First-principles data

triclinic calcium tin telluride (CaSnTe₂) (space group P1) / PET-MAD-S 1.6 (machine-learned potential) / cell volume per atom: 32.5 Å^3/atom
monoclinic scandium dioxide (space group C2/m) / DFT (r2SCAN) / cell volume per atom: 10.5 Å^3/atom
L10 NiFe (space group P4/mmm), (110) biaxial strain, ε = +0.5% / LAK / cell volume per atom: 11.9 Å^3/atom [lab value: unstrained NiFe (P4/mmm): volume 11.49 Å³/atom (diffraction)]
monoclinic Ba-Ag-In compound BaAgIn (space group C2/m) / DFT (r2SCAN) / cell volume per atom: 30.5 Å^3/atom
monoclinic MgCd₄S₃Te₂ (space group Cm) / PET-OMAD-S (machine-learned potential) / cell volume per atom: 28.0 Å^3/atom
tetragonal AgIn₂AsTe₂ (space group I-4m2) / HSE06+D3 / cell volume per atom: 30.6 Å^3/atom
monoclinic manganese palladium antimonide (MnPd₆Sb₂) (space group C2/m) / DFT (r2SCAN) / cell volume per atom: 16.3 Å^3/atom
rhombohedral yttrium palladium copper silicide (YPd₄Cu₂Si) (space group R-3m), (0001) biaxial strain, ε = -0.75% / r²SCAN+D3(BJ)-ATM+SOC / cell volume per atom: 15.0 Å^3/atom
cubic Zr-In compound Zr₇In (space group Fm-3m) / DFT (r2SCAN) / cell volume per atom: 23.0 Å^3/atom
rhombohedral cobalt lanthanum manganese oxide (CoLa₂MnO₆) (space group R-3) / DFT (r2SCAN) / cell volume per atom: 11.6 Å^3/atom
LaAlIn2O6 (space group R-3) / hybrid DFT (HSE06) / cell volume per atom: 13.8 Å^3/atom
monoclinic titanium vanadium niobium oxide (TiV₂NbO₈) (space group P2/m), under an applied pressure of 5 GPa / DFT (r2SCAN) / cell volume per atom: 10.4 Å^3/atom
monoclinic Li-Mg-Pt-Zn compound Li₃MgPt₄Zn₄ (space group Cm) / DFT-PBEsol / cell volume per atom: 13.7 Å^3/atom
orthorhombic Sc-Hf-Zr compound Sc₃HfZr₂ (space group Pmmn) / DFT (r2SCAN) / cell volume per atom: 23.8 Å^3/atom
orthorhombic Mg-Zr-Ag-Sn compound MgZrAgSn (space group Pmmm) / DFT (r2SCAN) / cell volume per atom: 20.4 Å^3/atom
monoclinic Ni₈BP₂ (space group C2/m) / DFT (r2SCAN) / cell volume per atom: 10.1 Å^3/atom
tetragonal TiGeO₄ (space group I-4) / DFT (r2SCAN) / cell volume per atom: 20.5 Å^3/atom
Pt2Cu5Ge (space group Pbam) / DFT (r2SCAN) / cell volume per atom: 12.9 Å^3/atom
triclinic Co₃Mn₃Sb₂O₁₆ (space group P1) / r²SCAN+U / cell volume per atom: 10.5 Å^3/atom
tetragonal Sc-Mn-Pd compound Sc₃MnPd₁₂ (space group P4/mmm) / DFT (r2SCAN) / cell volume per atom: 15.5 Å^3/atom
TlSbS4 (space group Pcca) / r²SCAN+rVV10 / cell volume per atom: 24.6 Å^3/atom
orthorhombic cesium sodium phosphide (CsNa₂P) (space group Pmmn) / DFT-PBEsol / cell volume per atom: 31.0 Å^3/atom
rutile vanadium dioxide, [110] axis strained uniaxially by +1.5% / DFT-PBEsol / cell volume per atom: 9.7 Å^3/atom [lab value: unstrained VO2 (P42/mnm): volume 9.77 Å³/atom (diffraction)]
MgSi₀.₇₅Ge₀.₂₅As₂ (space group I-42d), statistically disordered mixed crystal / DFT (r2SCAN) / cell volume per atom: 23.7 Å^3/atom